Calculated properties

Al3 In5 P8 in Cm, monoclinic, substitutional Ge on the P site (site 1 of 8), 1 out of 16
functional: DFT-r2SCAN
a-axis lattice constant: 27.77 Å
unit-cell edge length b: 4.038 Å
c lattice constant: 7.017 Å
⟨d_NN⟩ (dopant site, 4-fold coordination): 2.573 Å
per-atom volume change ΔV/V_0: 0.621 %

trigonal ZrS₂(0001) on trigonal SrMg₂Sb₂(0001)
functional: r²SCAN+rVV10
ideal work of separation (W_sep): 0.562 J/m2
minimum atom–atom distance between film and substrate: 2.60 Å
dipole potential step across the interface: 1.48 eV

L21 Fe₂VSi
functional: DFT-r2SCAN
bulk modulus B_0: 209 GPa

Al1 Co2 Fe2 In1 Ti2 in P4̄m2, tetragonal
functional: DFT-r2SCAN
ΔH_f: -0.26 eV atom⁻¹

Nb1 Ni3 in Pmmn, orthorhombic
functional: r²SCAN+rVV10
V/N: 11.9 Å³ per atom
experiment: volume 12.44 Å³/atom (diffraction)

amorphous Tb0.8B0.2O1.5 on 4H-SiC
functional: dielectric-dependent PBE0
remark: a learned potential made the glass; 4f levels left out
theoretical gate dielectric bandgap: 5.891 eV

Ga1 Ge1 H1 Sr1 in P3m1, trigonal
functional: DFT-r2SCAN
largest electro-optic tensor element r_ij: 2.01 pm/V
maximum electro-optic figure of merit n³r: 66.5 pm/V
maximum electro-optic figure of merit n³r/ε (ε along the field): 3.56 pm/V

Co2 La5 Sn1 in Fmmm, orthorhombic
functional: DFT-r2SCAN
mean density of states in a window of roughly ±0.4 eV centred on E_F: 0.915 states/eV per atom

Ir2 Sb2 Ta1 Y1 in Pmn2₁, orthorhombic, (100) facet
functional: DFT-r2SCAN
γ_surf: 1.60 J/m2

Fe1 Zn15 in P6̄m2, hexagonal
functional: DFT-r2SCAN
distance between the nearest iron and zinc atoms: 2.63 Å
d_NN(Zn–Zn): 2.65 Å

AlTaO4 in C2/m
functional: DFT-r2SCAN
electron Fröhlich coupling constant: 3.06
electron-polaron binding energy E_b: 290 meV
polaron-renormalized electron effective mass: 3.8 m_e
Fröhlich polaron coupling constant for holes: 4.22
stabilisation energy of the hole polaron: 407 meV
effective LO phonon energy ħω_LO: 91 meV

Dy1 Ge2 Rh2 in I4/mmm, tetragonal, (101) facet, top layer Dy, then Rh
functional: DFT-r2SCAN
work function: 2.85 eV

Al2 Rh1 Sr1 Zn1 in I4mm, tetragonal
functional: DFT-PBEsol
remark: without LO-TO splitting
highest phonon wavenumber at q = 0 (without LO–TO splitting): 310 cm^-1

Ag1 Li1 Sc2 in Cmcm, orthorhombic
functional: LAK
theoretical VBM–CBM gap: 0.00 eV

Cr1 Ni14 Si1 in P4/mmm, tetragonal
functional: DFT-r2SCAN
mean net atomic charge of Cr from Bader analysis: 0.85 e
mean net atomic charge of Ni from Bader analysis: -0.09 e
mean net atomic charge of Si from Bader analysis: 0.38 e

Hf2 Mn9 Nb1 in R3̄m, rhombohedral
functional: DFT-r2SCAN
max. atomic-sphere spin moment m_s: 3.28 μB

AuO in C2/m
functional: r²SCAN+rVV10 shifted to the HSE06 gap
theoretical onset–gap separation (E_onset − E_gap): 0.62 eV
absorption threshold for vertical transitions at α = 10 μm⁻¹: 1.36 eV

Sc1 Zr2 in Cmcm, orthorhombic
functional: DFT-r2SCAN
remark: metallic, and in good metals electrons carry most of the heat
κ_el at 300 K from the Wiedemann–Franz relation: 14 W/m·K
bulk/shear modulus ratio: 1.78
longitudinal wave velocity: 5.19 km/s
transverse sound velocity: 2.94 km/s
Debye-averaged speed of sound: 3.27 km/s
θ_D: 339 K
κ_min: 0.75 W/m·K

Cu1 Pd3 Zn1 in Cmcm, orthorhombic
functional: DFT-r2SCAN
N_4d(E_F) of Pd in states/(eV·Pd atom): 0.26
N_3d(E_F) of Cu in states/(eV·Cu atom): 0.14
N_3d(E_F) of Zn in states/(eV·Zn atom): 0.006

Ba1 Ge1 K1 Nb1 O6 in F4̄3m, cubic
functional: DFT-r2SCAN
crystallographic density D_x: 5.95 g/cm³
formation energy with respect to competing phases: 71 meV per atom
cohesive energy (E_coh): 5.59 eV atom⁻¹

monolayer GaSe on PdBi2
functional: r²SCAN+rVV10
unrelaxed work of separation W_sep: 0.270 J/m2
vertical separation d_z at the interface: 3.64 Å
work function Φ of the contact: 3.80 eV
sheet-induced vacuum level shift: 0.0478 eV

Tl2CaMn2Te4 in C2/m
functional: DFT-r2SCAN
ΔH_f: -0.82 eV atom⁻¹

Rb3Li2ZnF9 in P-3m1
functional: DFT-r2SCAN
magnetization: 0.11 T
Fermi-level spin polarization: -100 %

monolayer MoTe2 on Rh(110)
functional: r²SCAN+rVV10
unrelaxed work of separation W_sep: 1.75 J/m2
vertical separation d_z at the interface: 2.28 Å
work function Φ of the contact: 4.54 eV